Simulation summary

crystal & space group & system & functional & calculated bandgap [eV] & experimental value \\
\hline
trigonal GeSi & P$\bar{3}$m1, #164 & +1.2% uniaxial strain along [0001] & PBE0@PBE & 1.26 & Si0.5Ge0.5 (alloy, amorphous): optical gap 1.43 eV (film, hydrogenated a-Si,Ge:H, about 50 at.% Ge, magnetron sputtered, Tauc plot) \\
triclinic B$_{3}$MoO$_{8}$Rb & P1, #1 & - & HSE06 & 4.04 & - \\
cubic Ge$_{2}$K$_{2}$O$_{5}$ & P$\bar{4}$3m, #215 & - & HSE06 & 5.20 & - \\
tetragonal Al$_{3}$AsSb$_{2}$ & I$\bar{4}$m2, #119 & - & LDA (VWN) & 0.84 & - \\
trigonal MgSe$_{2}$Zn & P3m1, #156 & - & r2SCAN & 2.24 & - \\
K2Ru3Ge3 & P-6m2 & - & r²SCAN+rVV10 & 0.00 & - \\
tetragonal Si$_{3}$Sn & P$\bar{4}$m2, #115 & -2.4% uniaxial strain along [100], other dimensions held & PBEsol & 0.00 & - \\
monoclinic CdF$_{2}$OZn & Cc, #9 & - & rev-vdW-DF2 & 0.79 & - \\
Be2TeS & P-4m2 & - & GW (G₀W₀@PBEsol) & 2.40 & - \\
AlBN2 & R3m & -0.5% uniaxial strain along [0001] & PBE0@PBE & 5.14 & - \\
Ba3Mn2Cd4Sb6 & I4/mmm & - & HSE06 & 0.49 & - \\
Ni5SnSi4 & Cmc21 & - & r2SCAN & 0.00 & - \\
trigonal AlBPSb & P3m1, #156 & +2.4% uniaxial strain along [0001], other dimensions held & PBEsol & 0.50 & - \\
Na2ZnGeSe4 & I-4 & - & r²SCAN+rVV10 & 2.15 & - \\
rhombohedral AsF$_{6}$K & - & - & HSE06 & 8.31 & - \\
Cs2AgO & C2/m & - & HSE06 & 1.62 & - \\
cubic AuCs & Pm$\bar{3}$m, #221 & +1.2% biaxial strain in the (110) plane & WC & 0.65 & unstrained AuCs (CsCl type, Pm-3m): optical gap 2.6 eV (298 K) \\
orthorhombic AgKNa$_{2}$O$_{2}$ & Pnnm, #58 & - & r2SCAN & 2.17 & - \\
IrAl4Ge & I4/mcm & - & r2SCAN & 0.00 & - \\
rhombohedral GeTe & - & +0.75% biaxial strain in the (0001) plane & HSE06@PBE & 0.72 & unstrained GeTe (R3m): optical gap 0.8 eV (crystalline, approximate absorption edge, probably Burstein-shifted above the true gap) \\
PbLa2Se4 & I-42d & - & HSE06 & 2.40 & PbLa2Se4 (I-43d): band gap 1.26 eV (p-type) \\
chalcopyrite As$_{2}$SnZn & I$\bar{4}$2d, #122 & - & r2SCAN & 0.33 & band gap 0.59 eV (single crystal) \\
rhombohedral I$_{6}$KNaSn$_{2}$ & R3, #146 & - & HSE06 & 1.87 & - \\
cubic BeTe & Pm$\bar{3}$n, #223 & - & r2SCAN & 1.95 & BeTe (zinc blende, F-43m): band gap 2.8 eV (300 K, indirect, optical reflection) \\
monoclinic Cl$_{15}$K$_{6}$Rb$_{4}$Tl$_{5}$ & C2/m, #12 & - & r2SCAN & 4.19 & - \\
hexagonal Li3Sb & P63/mmc & - & HSEsol & 0.95 & band gap 1.0 eV (hexagonal, n-type photocathode) \\
rhombohedral O$_{6}$PbSnTi$_{2}$ & R3, #146 & - & HSE06 & 2.44 & - \\
K3Li5S4 & P-43m & - & HSE06@PBE & 3.75 & - \\
orthorhombic BiF$_{12}$K$_{2}$Sb & Cmmm, #65 & - & r2SCAN & 3.73 & - \\
GaAlO3 & - & (100) film, about 12 Å thick (on the ordered crystal's own axes), with In for the outermost Al & PBEsol & 2.37 & - \\
Rb2CuInCl6 & R3 & - & HSE06 & 2.41 & - \\
monoclinic BrIZr & P2$_{1}$/m, #11 & no spin & HSEsol & 0.63 & - \\